TlZnF₃ [No. 221] | r2SCAN meta-GGA | volume 14 Å³/atom
2H-zinc(II) sulfide | WC | volume 19 Å³/atom [experiment: volume 19.81 Å³/atom (diffraction)]
B1 strontia | DFT (PBE) | volume 18 Å³/atom [experiment: volume 17.01 Å³/atom (diffraction)]
wurtzite aluminum arsenide [No. 186] | MACE-MPA-0+D3(BJ) (machine-learned potential) | volume 23 Å³/atom [experiment: AlAs (F-43m): volume 22.67 Å³/atom (diffraction)]
Pb₄BiO₄(PO₄) [No. 2] | HSE06+D3 | volume 16 Å³/atom [experiment: volume 16.56 Å³/atom (diffraction)]
elemental silver | PBEsol+SOC | volume 17 Å³/atom [experiment: volume 16.87 Å³/atom (diffraction)]
CaLa3Co3C3 [Imm2] | r2SCAN meta-GGA | volume 20 Å³/atom
La₂Ga₂I [No. 187] | r2SCAN meta-GGA | volume 28 Å³/atom
potassium tin tribromide [No. 161] | r2SCAN+rVV10 | volume 36 Å³/atom
CsSb₂F₇ [No. 5] | r2SCAN meta-GGA | volume 20 Å³/atom [experiment: CsSb2F7 (C2/c): volume 18.57 Å³/atom (diffraction)]
TlTaCl₆ [No. 148] | DFT (PBE) | volume 33 Å³/atom
CaUTiO₆ [No. 129], spin-paired calculation | r2SCAN+U | volume 14 Å³/atom
K₁₆O₇(O₂) [No. 71] | r2SCAN meta-GGA | volume 21 Å³/atom
rhombohedral lanthanum orthoferrite | PBE+U | volume 12 Å³/atom [experiment: LaFeO3 (Pnma): volume 12.14 Å³/atom (275 K, diffraction)]
GaAlSb2 [P-4m2], +1.2% biaxial strain in the (001) plane | r2SCAN meta-GGA | volume 30 Å³/atom
MoAu₃ [No. 225] | EAM (force field) (remark: not the ground state) | volume 17 Å³/atom